DFT results

According to r2SCAN+rVV10, Cs7SbH2Br2 [Imm2, #44] has an average volume per atom of 46.6 Å³ per atom.
At the rVV10 level, HfZr3Se6Te2 [P3m1] (-1.5% biaxial strain in the (0001) plane) shows an average volume per atom of 26.7 Å³ per atom.
According to r2SCAN, titanium gallium antimonide (Ti6GaSb) [Amm2, #38] has an average volume per atom of 17.1 Å³ per atom.
At the r2SCAN+rVV10 level, RuNO2F6 [Cmmm, #65] (at a pressure of 3 GPa) shows an average volume per atom of 11.4 Å³ per atom.
According to PBEsol, Rb2K2Zn2SnSi [Amm2, #38] has an average volume per atom of 33.9 Å³ per atom.
When OsB2 (Pmmn) is measured, the volume is 9.14 Å³/atom (diffraction). At the vdW-DF2 level, orthorhombic OsB2 [Pmmn] shows an average volume per atom of 9.7 Å³ per atom.
At the r2SCAN level, intermetallic PtGaAl [F-43m, #216] shows an average volume per atom of 17.2 Å³ per atom.
According to r2SCAN, Cs4NaPbNS3 [P-1, #2] has an average volume per atom of 38.9 Å³ per atom.